First-principles data

crystal  symmetry  case  theory  result  experimental value
Au$_4$BaGe$_2$  No. 12  -  r²SCAN  g(E$_F$) 0.22 per eV per atom  -
Ba$_2$GaGeN  No. 11  -  HSE06 with spin–orbit coupling  Seebeck coefficient α at 300 K without doping 266 μV K⁻¹; Seebeck coefficient α at 600 K without doping 144 μV K⁻¹; Seebeck coefficient α at 900 K without doping 97 μV K⁻¹  -
Fe$_2$InSc$_6$  No. 71  -  r2SCAN, from the optical spectrum  plasma frequency ω$_p$ of the free electrons 1.60 eV  -
Ba7Bi2AsO2  I4/mmm  -  r2SCAN+rVV10  real part ε$_1$ of the complex permittivity for 633 nm light 9.4; optical dielectric constant (imaginary part, 633 nm) 4.4  -
CaO$_4$W  No. 13  -  r2SCAN+D3(BJ)-ATM  frequency of the lowest Γ-point optical mode (negative values denote imaginary frequencies) 83.69 cm-1; ⟨ε$_∞$⟩ 3.931; long-wavelength index of refraction (isotropic average) 1.983  CaO4W (scheelite, I41/a): electronic permittivity = 3.65 (in the basal plane), refractive index = 1.92 (at 589 nm, mean index)
Au$_5$GaMg  No. 123  -  r²SCAN  real part ε$_1$ of the complex permittivity for 633 nm light -17; optical dielectric constant (imaginary part, 633 nm) 8.8  -
Cd4SiS6  Cc  holes  r2SCAN with spin–orbit coupling  thermopower at 300 K for a doping level of 1e+18 cm⁻³ 595 μV K⁻¹; thermopower at 300 K for a doping level of 1e+19 cm⁻³ 399 μV K⁻¹; thermopower at 300 K for a doping level of 1e+20 cm⁻³ 216 μV K⁻¹; thermopower at 300 K for a doping level of 1e+21 cm⁻³ 87 μV K⁻¹  -
clinobarylite (BaBe$_2$O$_7$Si$_2$)  -  electrons  r2SCAN with spin–orbit coupling  thermopower at 600 K for a doping level of 1e+18 cm⁻³ -482 μV K⁻¹; thermopower at 600 K for a doping level of 1e+19 cm⁻³ -287 μV K⁻¹; thermopower at 600 K for a doping level of 1e+20 cm⁻³ -117 μV K⁻¹  -
Cs3Ca2PaS6  C2/m  -  r2SCAN+rVV10  average Bader charge of Cs 0.79 e; average Bader charge of Ca 1.53 e; average Bader charge of Pa 2.37 e; average Bader charge of S -1.30 e  -
V7Cr6  R-3m  -  PBEsol  average volume per atom 12 Å^3/atom  -
GaNiTe$_2$  No. 156  -  r2SCAN+rVV10  density 6.39 g/cm^3; decomposition energy ΔE$_d$ (compound minus competing phases) 32 meV atom⁻¹; atomisation energy per atom 3.54 eV atom⁻¹; N(E$_F$) 0.27 per eV per atom  -
F$_6$FeMo  No. 10  -  r2SCAN+U  compression modulus 34 GPa  -
BaO$_3$Sn$_2$  No. 29  -  r2SCAN+rVV10  monolayer EA 2.97 eV; vertical distance between the top and bottom atoms of a layer 6.91 Å; basal spacing of the crystal 8.54 Å; minimum interlayer atom–atom distance 3.35 Å  -
C$_4$H$_8$CuN$_2$O$_6$  No. 14  -  r2SCAN+rVV10  average volume per atom 10 Å^3/atom  volume = 10.68 Å³/atom (298 K, diffraction)
MgBr$_2$/SnS bilayer  -  -  r2SCAN+rVV10 with HSE06 band edges  CBO (MgBr$_2$ − SnS) 0.791 eV  -
Ba4AgAuO6  Cmcm  at 600 K  r²SCAN  intragrain lattice thermal conductivity along a for a grain size of 100 nm 1.4 W m-1 K-1; intragrain lattice thermal conductivity along b for a grain size of 100 nm 1.2 W m-1 K-1; phonon thermal conductivity in the c direction inside one 100 nm grain 1.1 W m-1 K-1  -